{"formula": "HfNb2WO10", "sg": "P4mm", "xc": "r2SCAN0", "computed smallest direct gap [eV]": 4.294}
{"formula": "Pb5HgTe6", "sg": "C2/m", "case": "(010) surface, 13.5 Å film", "xc": "HSE06", "computed smallest direct gap [eV]": 1.413}
{"formula": "C₈H₂₀Cl₄Se₂Sn", "sg": "P2₁/c", "case": "at p = 2 GPa", "xc": "HSE06+D3(BJ)", "computed smallest direct gap [eV]": 3.735}
{"formula": "AlGaO3", "sg": "R3c", "xc": "HSEsol", "computed smallest direct gap [eV]": 6.143, "measured": "AlGaO3 (alloy, R-3c): band gap 6.45 eV (film, XPS energy-loss onset)"}
{"formula": "Sr₃Al₃Ge₂TaO₁₄", "sg": "P321", "case": "using the Sr₃Ga₃Ge₂TaO₁₄ cell parameters", "xc": "PBEsol", "computed smallest direct gap [eV]": 3.989}
{"formula": "CdS", "sg": "R3m", "xc": "DD-RSH-CAM", "computed smallest direct gap [eV]": 2.714, "measured": "CdS (P63mc): band gap 2.4 eV (295 K)"}
{"formula": "Ba2Ag5LaSe5S", "sg": "Cm", "case": "-0.5% biaxial strain in the (010) plane", "xc": "r²SCAN", "computed smallest direct gap [eV]": 1.688}
{"formula": "AgIn₂AsS₂", "sg": "I-4m2", "xc": "HSE06", "computed smallest direct gap [eV]": 0.804}
{"formula": "Be₄IrAl", "sg": "F-43m", "xc": "r²SCAN", "computed smallest direct gap [eV]": 1.104}
{"formula": "BaP₂O₆", "sg": "P-31m", "case": "using the RaP₂O₆ cell parameters", "xc": "r2SCAN+D4", "computed smallest direct gap [eV]": 5.287}
{"formula": "α-WSnO₄", "case": "+2.25% equibiaxial strain in (100), other strain components zero", "xc": "HSE06", "remark": "doubtful: two programs disagree under PBEsol", "computed smallest direct gap [eV]": 2.671, "measured": "unstrained WSnO4 (β (cubic), P213): band gap 2.7 eV (direct, approximate)"}
{"formula": "Cs2CdO2", "sg": "I4/mmm", "case": "on the lattice of Rb2CdO2", "xc": "revTPSS", "computed smallest direct gap [eV]": 2.050}
{"formula": "NaInTiF6", "sg": "P312", "xc": "QSGW", "computed smallest direct gap [eV]": 6.929}
{"formula": "BaHgSe₂", "sg": "Amm2", "case": "under uniaxial strain of -1% in the [100] direction", "xc": "r²SCAN", "computed smallest direct gap [eV]": 1.733, "measured": "unstrained BaHgSe2 (Pmc21): band gap 1.56 eV (optical diffuse reflectance spectroscopy)"}
{"formula": "LiZrRhSn", "sg": "F-43m", "xc": "HSE12s", "computed smallest direct gap [eV]": 2.216}
{"formula": "HfTi₂S₆", "sg": "P-31m", "case": "-1.5% equibiaxial strain in (0001), other strain components zero", "xc": "B1WC", "computed smallest direct gap [eV]": 1.570}
{"formula": "BaBeSbH", "sg": "P3m1", "xc": "WC", "computed smallest direct gap [eV]": 2.044}
{"formula": "H-type La₂Si₂O₇", "case": "[010] axis strained by +1.6%, remaining dimensions unchanged", "xc": "SCAN", "computed smallest direct gap [eV]": 5.456}
{"formula": "SiBi4Se7", "sg": "P-3m1", "case": "-4.5% biaxial strain in the (0001) plane, other dimensions held", "xc": "HSE06", "computed smallest direct gap [eV]": 0.582}
{"formula": "InGaSSe₂", "sg": "R3m", "case": "two-dimensional crystal, 3L", "xc": "HSE06+D3(BJ)", "remark": "doubtful: the run may have ended in a false, metastable or unconverged electronic or spin state", "computed smallest direct gap [eV]": 0.374}
{"formula": "Pb₃Zn₂Se₅", "sg": "R3m", "case": "+2% equibiaxial strain in (0001), other strain components zero", "xc": "HSE06", "computed smallest direct gap [eV]": 1.365}
{"formula": "LaAuSO₂", "sg": "P2₁", "case": "(001) in-plane biaxial strain of -2.4%", "xc": "evGW0@r2SCAN", "computed smallest direct gap [eV]": 3.327}
{"formula": "ordered CdSe₀.₅Te₀.₅", "sg": "R3m", "case": "using the Hg₂SeTe cell parameters", "xc": "HSE06", "computed smallest direct gap [eV]": 1.048}
{"formula": "CsRbBr₂F₂", "sg": "I4mm", "case": "at p = 3 GPa", "xc": "B3LYP+SOC", "computed smallest direct gap [eV]": 3.868}